| formula | symmetry | system | method | remark | result | experimental value |
|---|---|---|---|---|---|---|
| KPuS<sub>2</sub>O<sub>8</sub> | #2 | - | r2SCAN+U | - | convex hull distance ΔE<sub>hull</sub> 0.0 meV/atom; theoretical density 4.99 g cm⁻³ | - |
| BeAs<sub>2</sub> | #14 | - | DFT (r2SCAN) | - | electron effective mass in a direction tilted 6 degrees from the c axis 0.20 m_0; electron effective mass at 6° from the normal to the bc plane 0.99 m_0; conduction-band effective mass along b 1.8 m_0 | - |
| K2Zn2TeO6 | C2/m | - | DFT (r2SCAN) | - | convex hull distance ΔE<sub>hull</sub> 2 meV/atom; cohesive energy 3.76 eV/atom; theoretical density 4.69 g cm⁻³; E<sub>form</sub> (SOC) -1.578 eV/atom | - |
| EuPtGa | Pnma | - | DFT (r2SCAN) | - | theoretical density 11.1 g cm⁻³ | - |
| SnGe<sub>12</sub>Si | #160 | under 8 GPa pressure | DFT (r2SCAN) | doubtful: the gap is so narrow that the bands may be crossed or inverted | calculated band gap E<sub>g</sub> 0.08 eV | - |
| ULi<sub>4</sub>K<sub>2</sub>O<sub>6</sub> | #164 | - | hybrid DFT (HSE06) | - | calculated band gap E<sub>g</sub> 4.01 eV | - |
| Sn<sub>2</sub>K<sub>2</sub>CsCl<sub>7</sub> | #44 | - | r2SCAN+rVV10 | - | electron band mass 0.55 m_0 | - |
| melt-quenched amorphous Si-B-O-N (cation ratio Si:B = 77:23, N/(N+O) = 0.5) | - | - | r2SCAN+rVV10 | a learned potential made the glass | density (d) 2.568 g cm⁻³; Young's modulus (Y) 136.444 GPa; mean cationic coordination number ⟨CN⟩ 3.731; average bond length 1.644 Å; formation energy -1.823 eV/atom | - |
| Mo<sub>3</sub>Fe<sub>2</sub>O<sub>8</sub> | #186 | - | HSE06+D3 | D3 may have made this false | calculated direct band gap 2.01 eV | optical gap = 1.0 eV (taken as a direct gap, at room temperature, from a Tauc plot of absorption, on a single crystal) |
| AgCdAlTe3 | Cm | (010) surface, ending in AgCdAlTe3 over AgCdAlTe3, from the bulk band edges | r2SCAN+rVV10 | - | surface ionisation energy 5.02 eV | - |
| alpha-BiB<sub>3</sub>O<sub>6</sub> | - | hole transport | r2SCAN+SOC | - | thermoelectric power at 900 K and a carrier density of 1e+18 cm⁻³ 770 μV/K; thermoelectric power at 900 K and a carrier density of 1e+19 cm⁻³ 572 μV/K; thermoelectric power at 900 K and a carrier density of 1e+20 cm⁻³ 375 μV/K; thermoelectric power at 900 K and a carrier density of 1e+21 cm⁻³ 184 μV/K | - |
| ilmenite-type CuVO3 | R-3 | (0001) surface, ending in Cu over 3 O, from the bulk band edges | DFT (r2SCAN) | - | surface ionisation energy 4.83 eV | - |